Calculated properties

wurtzite BP (P6<sub>3</sub>mc, #186) / DFT-PBEsol / Tr(κ<sub>L</sub>)/3 at 300 K 440.8 W/m·K / lattice thermal conductivity perpendicular to the c axis at 300 K 474.8 W/m·K / lattice contribution to the c-axis thermal conductivity at 300 K 373.0 W/m·K / isotopically pure lattice thermal conductivity κ<sub>pure</sub> at 300 K, averaged over x, y and z 481.8 W/m·K; vs measured: BP (F-43m): thermal conductivity = 350 W/(m K) (300 K)
zinc-blende CdSe / DFT-PBEsol / Tr(κ<sub>L</sub>)/3 at 300 K 8.693 W/m·K / isotopically pure lattice thermal conductivity κ<sub>pure</sub> at 300 K, averaged over x, y and z 8.996 W/m·K; vs measured: CdSe (P63mc): thermal conductivity = 0.063 W/(cm K) (300 K)
KTaO3 (Pm-3m), at 5 GPa / DFT-PBEsol (remark: doubtful) / Tr(κ<sub>L</sub>)/3 at 300 K 18.00 W/m·K / isotopically pure lattice thermal conductivity κ<sub>pure</sub> at 300 K, averaged over x, y and z 18.12 W/m·K; vs measured: KTaO3 (Pm-3m) at ambient pressure: thermal conductivity = 13.1 W/(m K) (300 K)
T2-MgAl2C2 (P-3m1), at 8 GPa / PET-OMat-S (machine-learned potential) / Tr(κ<sub>L</sub>)/3 at 300 K 23.95 W/m·K / lattice thermal conductivity perpendicular to the c axis at 300 K 25.65 W/m·K / lattice contribution to the c-axis thermal conductivity at 300 K 20.56 W/m·K / isotopically pure lattice thermal conductivity κ<sub>pure</sub> at 300 K, averaged over x, y and z 24.87 W/m·K
15R-SiC (R3m) / PET-MAD-S 1.6+D3(BJ) (machine-learned potential) / Tr(κ<sub>L</sub>)/3 at 300 K 403.5 W/m·K / lattice thermal conductivity perpendicular to the c axis at 300 K 440.0 W/m·K / lattice contribution to the c-axis thermal conductivity at 300 K 330.5 W/m·K / isotopically pure lattice thermal conductivity κ<sub>pure</sub> at 300 K, averaged over x, y and z 445.9 W/m·K; vs measured: SiC (4H, P63mc): thermal conductivity = 5 W/(cm K), thermal conductivity = 345 W/(m K) (single crystal, along c, 300 K, semi-insulating); SiC (α, P63mc): thermal conductivity = 490 W/(m K) (in the basal plane)
cristobalite-type BPO<sub>4</sub> (I-4, #82), at 1.5 GPa / PET-OMat-S (machine-learned potential) / Tr(κ<sub>L</sub>)/3 at 300 K 52.60 W/m·K / lattice thermal conductivity perpendicular to the c axis at 300 K 55.22 W/m·K / lattice contribution to the c-axis thermal conductivity at 300 K 47.36 W/m·K / isotopically pure lattice thermal conductivity κ<sub>pure</sub> at 300 K, averaged over x, y and z 52.87 W/m·K
NaMgAs (P4/nmm) / PET-OMAD-S+D3(BJ) (machine-learned potential) / Tr(κ<sub>L</sub>)/3 at 300 K 3.346 W/m·K / lattice thermal conductivity perpendicular to the c axis at 300 K 3.918 W/m·K / lattice contribution to the c-axis thermal conductivity at 300 K 2.202 W/m·K / isotopically pure lattice thermal conductivity κ<sub>pure</sub> at 300 K, averaged over x, y and z 3.415 W/m·K
RuSe<sub>2</sub> (Pnnm, #58) / PET-OMat-S+D3(BJ) (machine-learned potential) / Tr(κ<sub>L</sub>)/3 at 300 K 33.87 W/m·K / isotopically pure lattice thermal conductivity κ<sub>pure</sub> at 300 K, averaged over x, y and z 40.53 W/m·K
NaNbS2 (P63/mmc) / PET-OMat-S+D3(BJ) (machine-learned potential) / Tr(κ<sub>L</sub>)/3 at 300 K 14.14 W/m·K / lattice thermal conductivity perpendicular to the c axis at 300 K 18.01 W/m·K / lattice contribution to the c-axis thermal conductivity at 300 K 6.393 W/m·K / isotopically pure lattice thermal conductivity κ<sub>pure</sub> at 300 K, averaged over x, y and z 14.21 W/m·K
GaP / DFT-PBEsol / Tr(κ<sub>L</sub>)/3 at 300 K 102.8 W/m·K / isotopically pure lattice thermal conductivity κ<sub>pure</sub> at 300 K, averaged over x, y and z 115.2 W/m·K; vs measured: thermal conductivity = 0.77 W/(cm K) (cubic, 300 K)
antifluorite K<sub>2</sub>S, +1% uniaxial strain along [111] / PET-OMat-S (machine-learned potential) / Tr(κ<sub>L</sub>)/3 at 300 K 2.862 W/m·K / lattice thermal conductivity perpendicular to the c axis at 300 K 2.871 W/m·K / lattice contribution to the c-axis thermal conductivity at 300 K 2.846 W/m·K / isotopically pure lattice thermal conductivity κ<sub>pure</sub> at 300 K, averaged over x, y and z 2.880 W/m·K
AlGaN<sub>2</sub> (P4/mmm, #123), at 10 GPa / PET-OMat-S (machine-learned potential) / Tr(κ<sub>L</sub>)/3 at 300 K 32.68 W/m·K / lattice thermal conductivity perpendicular to the c axis at 300 K 34.72 W/m·K / lattice contribution to the c-axis thermal conductivity at 300 K 28.59 W/m·K / isotopically pure lattice thermal conductivity κ<sub>pure</sub> at 300 K, averaged over x, y and z 33.00 W/m·K